First-principles data

Formula	Symmetry	System	Method	Remark	Result	lab value
ZrO2	P42/nmc	+1% biaxial strain in the (001) plane	PBEsol	without LO-TO splitting	highest zone-center phonon 635 cm⁻¹	unstrained ZrO2 (tetragonal, P42/nmc): highest zone-centre phonon 648 cm⁻¹ (powder, Raman spectroscopy)
Hg5Pt3Rb	P6/mmm, No. 191	-	r2SCAN	-	density 13.38 g/cm³; cohesive energy 2.43 eV/atom; states at Fermi level 0.40 per eV per atom	-
hexagonal nickel selenide	P6_3/mmc, No. 194	-	PBEsol	-	lowest optical phonon at the zone centre (negative if imaginary) 97.08 cm⁻¹	-
L10 AgAu	P4/mmm, No. 123	-	PBEsol with the coupling to phonons	-	Sommerfeld coefficient γ 1.47 mJ/(mol K²)	-
Fe4CoIr3	P4/mmm	-	PBE	-	largest atomic moment 2.99 μB; magnetisation 0.00 T; size of the spin polarisation at Fermi level 0.0 %; lead of parallel spins over the best other order -75 meV per magnetic atom	-
NaInF2	R-3m	-	r2SCAN	-	volume 14.8 Å³ per atom	-
CrFeGaZn	P4mm, No. 99	-	SevenNet-0 (machine-learned potential)	-	formation energy 0.00 eV per atom	-
CaPPt3	P4mm, No. 99	-	PBEsol	-	logarithmic mean energy of the phonons that couple 13.0 meV; London penetration depth without defects 51 nm; coherence length without defects 212 nm; spread of the superconducting gap over the Fermi surface 46 %; product of λ and the phonons' mean square energy 214 meV²	-
FO3TiY	C2/m, No. 12	-	r2SCAN	-	highest vibration at Γ, without the longitudinal shift 777 cm⁻¹; strongest Raman line between 120 and 400 cm⁻¹ 201 cm⁻¹; scattering efficiency of the strongest Raman line between 120 and 400 cm⁻¹ 393.8 10⁻⁹ per cm and steradian; scattering efficiency of all the Raman lines between 120 and 400 cm⁻¹, longitudinal ones aside 893.7 10⁻⁹ per cm and steradian; share of the strongest Raman line between 120 and 400 cm⁻¹ in the spectrum's area 29 %	-
Ho3O6Sc	R-3, No. 148	-	r2SCAN	without LO-TO splitting	highest zone-center phonon 647 cm⁻¹	-
B1 barium sulfide	-	-2.4% biaxial strain in the (110) plane	PBEsol	-	volume 30.9 Å³ per atom	unstrained BaS (Fm-3m): volume 32.58 Å³/atom (diffraction)
O4SbSc	P2/c, No. 13	temperature: 300	Boltzmann equation in PET-MAD, on a structure that the potential relaxed and DFT didn't	-	share of the lattice thermal conductivity that is tunnelling between modes at 300 K by the Boltzmann equation in a learned potential 2 %; share of the heat-carrying phonons' scattering that is by four-phonon collisions at 300 K by the Boltzmann equation in a learned potential 2 %; free path beyond which half of the heat is carried at 300 K by the Boltzmann equation in a learned potential 50.1 nm	-
Cu9Fe10LiO20	P2/m, No. 10	-	r²SCAN+U	the magnetic order is undecided	magnetic moment 0.00 μB per atom	-
graphite (carbon)	P6_3/mmc, No. 194	+1% biaxial strain in the (0001) plane	optB88-vdW	-	volume 9.0 Å³ per atom	unstrained C (P63/mmc): volume 8.82 Å³/atom (diffraction)
ordered Sb2Se0.5Te2.5	-	neutral Se_{Te} (site 2 of 3) in a sheet, 20-atom cell	r2SCAN	doubtful	ionization energy 5.22 eV	-
PbBiO2I	I4mm	-	HSE06	-	volume 22.6 Å³ per atom	-
Cs2O3Po	P-3, No. 147	-	PBE	-	volume 28.6 Å³ per atom	-
BO4Re	I4_1/amd, No. 141	-	r2SCAN	-	theoretical band gap 0.00 eV	-
NaSiH3	Cm	-	r2SCAN	-	density 1.23 g/cm³; energy above competing phases 32 meV/atom; cohesive energy 2.64 eV/atom	-
NbO4Pu	C2/c, No. 15	-	r2SCAN	-	largest atomic moment 4.41 μB; magnetisation 0.00 T; lead of parallel spins over the best other order -2 meV per magnetic atom	-
delafossite CuGaO2	R-3m	+2.4% uniaxial strain along [0001]	PET-OMat-S+D3(BJ) (machine-learned potential)	-	energy relative to the unstrained cell 8.024 meV/atom; uniaxial stress, positive in tension 9.553 GPa	-
Ge2HfNb	P4/mmm, No. 123	-	r2SCAN	-	elastic Debye temperature 323.2 K	-
FeILiO6	P312, No. 149	-	r2SCAN	-	volume 11.0 Å³ per atom	-
Fe3GeN	P-4m2	-	r2SCAN	the magnetic order is undecided	magnetic moment 0.00 μB per atom	-
Li2O2Zn	C2, No. 5	-	r2SCAN	-	formation energy -1.73 eV per atom	-
ordered Na0.5Li0.5SrF3	Fm-3m, No. 225	-	PBE	-	theoretical least direct gap 6.37 eV	-
AuPdSbSn	P3m1, No. 156	-	SevenNet-l3i5 (machine-learned potential)	-	shear modulus (Hill average) 15.48 GPa; Young's modulus (Hill average) 43.82 GPa; elastic constant C11 103.7 GPa; elastic constant C12 79.94 GPa; elastic constant C13 71.20 GPa; elastic constant C33 126.2 GPa	-
K2Pb(CO3)2	R-3m	-	r2SCAN	-	formation energy -1.71 eV per atom	-
Cr5CoB4	P4/m	-	PBE	-	largest atomic moment 0.79 μB; magnetisation 0.17 T; size of the spin polarisation at Fermi level 3 %; lead of parallel spins over the best other order 0.0 meV per magnetic atom	-
hcp lutetium	-	at 0.5 GPa	PBEsol	-	bulk modulus 53 GPa	Lu (hcp, P63/mmc) at ambient pressure: bulk modulus 47.6 GPa
K3BAs2	C2/c	-	r2SCAN	-	volume 31.1 Å³ per atom	-
Mn2FeOF5	P-421m	-	r2SCAN	-	formation energy -2.61 eV per atom	-